Calculated properties

PBEsol run on rock-salt gallium telluride finished: coherence length ξ of the defect-free superconductor = 549 nm, twice the first moment of the Eliashberg function α²F(ω) = 87 meV², superconducting gap variation over the Fermi surface = 23 %, intrinsic London penetration depth = 32 nm, ω_log = 10.4 meV, J_d (clean limit) = 18 MA/cm²
r²SCAN run on CdTiO3 in Pna21 finished: ρ = 6.27 g/cm³, energy above the lowest-energy combination of other phases = 26 meV atom⁻¹, cohesive energy (E_coh) = 5.38 eV per atom [experimental value: CdTiO3 (orthorhombic, Pnma): density 6.5 g/cm³ (298 K)]
r²SCAN+rVV10 run on rhombohedral thallium cobalt manganese oxide (TlCoMn3O8) in #166 finished: net magnetic moment μ = 0.46 Bohr magnetons per atom
r²SCAN run on tetragonal intermetallic PtHg in #123 finished: ρ = 18.67 g/cm³, energy above the lowest-energy combination of other phases = 84 meV atom⁻¹, cohesive energy (E_coh) = 3.08 eV per atom, density of states at the Fermi level = 0.24 per eV per atom
GW (G0W0@PBE) run on GaAl2AsP2 in P3m1 finished: theoretical lowest direct band-gap energy E_dir = 2.464 eV
rVV10 run on orthorhombic iron oxychloride in #59, sheet, 3 layers (remark: not the ground state) finished: energy of cleavage = 0.32 J/m^2
r²SCAN+D4 run on triclinic Bi3CdO5I in #2 finished: theoretical band gap = 2.29 eV
HSE06 run on (P4S4)(NH3)2 in P1 finished: theoretical smallest direct gap = 3.44 eV
PBEsol, from the optical spectrum run on KZr3C2O2 in R-3m, wavelength: 633, thickness: 10 finished: intraband plasma energy ħω_p = 3.75 eV
G0W0@r²SCAN, before the exciton run on trigonal sodium strontium lanthanum bromide (NaSrLaBr6) in #143 finished: one-shot GW bandgap before subtracting the exciton binding energy = 6.70 eV
r²SCAN run on orthorhombic copper aluminum disulfide in #65 finished: average volume per atom = 19.3 Å^3/atom [experimental value: CuAlS2 (I-42d): volume 18.38 Å³/atom (diffraction)]
r²SCAN run on Sr2GaTaO6 in I4/m finished: formation energy = -3.05 eV per atom
r²SCAN+rVV10 run on orthorhombic iodine monobromide in #63 finished: average volume per atom = 36.5 Å^3/atom
r²SCAN run on tetragonal cesium thallium tin chloride (CsTl3Sn2Cl12) in #115 finished: conduction-band effective mass = 0.52 mₑ
VASP (PBEsol) run on aluminum-doped zinc-blende SiC (N_Al = 10^19.2 cm⁻³, T_growth = 2200 °C, anion share = 1) finished: log₁₀(p/cm⁻³) = 19.08, log10 of the solid solubility limit in atoms/cm³ = 20.74, supersaturation Δμ = -0.960 eV
r²SCAN run on tetragonal rubidium gallium oxide (RbGaO2) in #122 (remark: without LO-TO splitting) finished: highest optical phonon frequency at Γ = 797 1/cm
PBE0@PBE run on GeSiC2 in R3m, +2.4% biaxial strain in the (0001) plane finished: theoretical lowest direct band-gap energy E_dir = 3.482 eV
HSE06 run on tetragonal barium silver hydride (Ba2AgH5) in #123 finished: average volume per atom = 16.8 Å^3/atom
PET-OMAD-S (machine-learned potential) run on tetragonal ordered Sn0.5Ge0.5P in #122 finished: formation energy = 0.13 eV per atom
AM05 run on TaNbSe8 in P422 finished: electronic density of states near the Fermi level (within about 0.2 eV) = 0.259 states/eV per atom
r²SCAN+rVV10 run on K2SO4 in P-3m1 finished: G-modulus = 17 GPa, Young modulus = 44 GPa [experimental value: K2SO4 (Pnma): shear modulus 17.4 GPa, Young's modulus 44.1 GPa]
r²SCAN run on triclinic RbB2F7 in #1 (remark: without LO-TO splitting) finished: highest optical phonon frequency at Γ = 1254 1/cm
PBEsol run on cubic intermetallic Li2PdIn in #216 finished: average volume per atom = 15.7 Å^3/atom
r²SCAN run on monoclinic NaGe6As6 in #12 finished: √⟨v_F²⟩ = 4.36 10⁵ m/s, intermediate-to-minimum plasma frequency ratio = 1.3